DFT results

Ba₃Rh₂In₄ [C2/m, No. 12] by r2SCAN => average Bader volume of Ba 29.4 Å³, average Bader volume of Rh 25.4 Å³, average Bader volume of In 32.3 Å³
TaBr₂Cl₂ [Immm, No. 71] by r2SCAN+rVV10 => electron density-of-states effective mass 3.4 m₀, effective density of states in the conduction band at room temperature 1.5e+20 cm^-3, energy separation between the two lowest conduction bands 0.38 eV, hole effective mass m_h* 25 m₀, m_h* (DOS) 25 m₀, 300 K effective density of valence-band states N_V 3.2e+21 cm^-3
RhIn₆Bi₂ [P6̄2m, No. 189] by r2SCAN+rVV10 => calculated E_g 0.00 eV
scandium digermanate [Fd3̄m, No. 227] by HSE06 => calculated E_g 5.60 eV
Li₂PtTeO₆ [Pnn2, No. 34] by r2SCAN => hole effective mass along b 1.6 m₀, hole effective mass along the a axis 4.8 m₀, m_h* (∥ c) 13 m₀
CsAgScCl₅ [C2/c, No. 15] by r2SCAN+rVV10 => electric field gradient (EFG) V_zz at scandium nuclei 1.68 ×10²¹ V/m², quadrupole asymmetry parameter for scandium 0.87, magnitude of e²qQ/h at the Sc site 8.92 MHz, highest pure quadrupole resonance frequency of scandium 1.76 MHz
IrNiGe₂Si₂ [R3̄m, No. 166] by PBEsol+DMFT => largest screened d-shell local moment in the paramagnetic phase 0.029 μ_B, largest equal-time local magnetic moment of any d shell 0.988 μ_B, quasi-particle mass in units of the bare band mass 1.038
C22H13BrO3 [P-1] by r2SCAN+rVV10 shifted to the HSE06 gap => calculated absorption threshold measured from the band-gap energy 0.03 eV, absorption threshold for vertical transitions at α = 10 μm⁻¹ 2.62 eV, α_direct at λ = 589 nm 0.00 per μm, ideal PCE at 0.5 μm absorber thickness (direct transitions only) 12.6 %
Sc₇Ti₄N₁₂(212̄) surface [P1̄, No. 2] by PBEsol => surface energy per unit area 1.25 J m-2
BaLaAu2Sb2 [P63/mmc] by r2SCAN+rVV10 => ΔE_f -1.08 eV atom⁻¹
Co3CuAl2 [P4mm] by PBEsol+SOC => electronic density of states near the Fermi level (within about 0.4 eV) 0.850 states/eV per atom, largest on-site spin moment 1.352 μ_B, max. abs. orbital moment on a single atom 0.049 μ_B
VWZn [P3m1, No. 156] by PBEsol => volume 14.1 Å^3/atom
ZnInMoO₄ [Imma, No. 74] by r2SCAN+U => electron density-of-states effective mass 0.31 m₀, effective density of states in the conduction band at room temperature 4.4e+18 cm^-3, energy separation to the next conduction band of the same spin 1.85 eV, hole effective mass m_h* 5.3 m₀, m_h* (DOS) 7.4 m₀, 300 K effective density of valence-band states N_V 5e+20 cm^-3
a-In₀.₈₂Si₀.₁₈O₁.₅₉ by r2SCAN+rVV10 (remark: a learned potential made the glass) => κ_min (Cahill-Pohl, 300 K) 0.87 W/m-K, high-temperature minimum thermal conductivity (Cahill model) 0.97 W/m-K, longitudinal sound speed c_L 4.92 km/s, transverse sound velocity v_t 2.38 km/s
Y₂ScAu₃ [P4/mmm, No. 123] by r2SCAN => average Bader volume of Y 15.5 Å³, average Bader volume of Sc 11.2 Å³, average Bader volume of Au 29.5 Å³
hexagonal niobium diboride by r2SCAN => linear thermal expansion coefficient α_a at room temperature 3.4 10⁻⁶/K, α_b (300 K) 3.4 10⁻⁶/K, α_c(300 K) 12.3 10⁻⁶/K [observed: linear thermal expansion coefficient 5.51 10⁻⁶/K (polycrystal, in the basal plane, 298 to 1023 K, high-temperature X-ray diffraction), linear thermal expansion coefficient 9.21 10⁻⁶/K (polycrystal, along c, 298 to 1023 K, high-temperature X-ray diffraction)]
spinel Tm₂MgSe₄(110) surface, a half-occupied layer of Tm termination above Se, from the bulk band edges by HSE06 (remark: 4f levels left out) => surface ionization potential (IP) 6.17 eV
Zr5Pd4Zn [P4/mmm] by r2SCAN => bare conduction-electron plasma energy E_p 4.62 eV, smallest principal Drude plasma energy ħω_p 3.57 eV, lowest plasmon frequency 11.96 eV, −ε_1/ε_2 at 633 nm 0.72, solar absorptance α_s (opaque) 36 %, visible light transmittance of a 10 nm film 39 %
WSi₂ contact to c-BN(001) by r2SCAN with HSE06 band edges (remark: this method failed its lab check) => Schottky barrier to the conduction band 3.06 eV, Schottky barrier to the valence band 2.72 eV
Cu₂MnSiSe₄(120) surface [Pmn2₁, No. 31], CuSe termination above MnSe and Se by r2SCAN => isotropic part of the surface stress tensor (positive for tension) 0.0 N/m
Cu₃Ga₃Te₄Se₂ [C2, No. 5], tellurium-site nitrogen, Wyckoff position 4c at (0.08, 0.25, 0.56) by DD-RSH-CAM => trap level E_t − E_v (0/-1) 0.03 eV, trap depth E_c − E_t (0/-1) 1.64 eV
Ba2CoOsO6 [Fm-3m] by r2SCAN (remark: doubtful: it includes the strain energy of another functional's geometry) => ΔE_f -2.04 eV atom⁻¹
strontium diiodide [R3̄m, No. 166], nanosheet, N = 3 layers by LDA => energy of cleavage 0.10 J m-2
Sr₂RuH₆ [Fm3̄m, No. 225], 300 K by r2SCAN => cubic anharmonic force as a percentage of the harmonic force at classical thermal displacements 18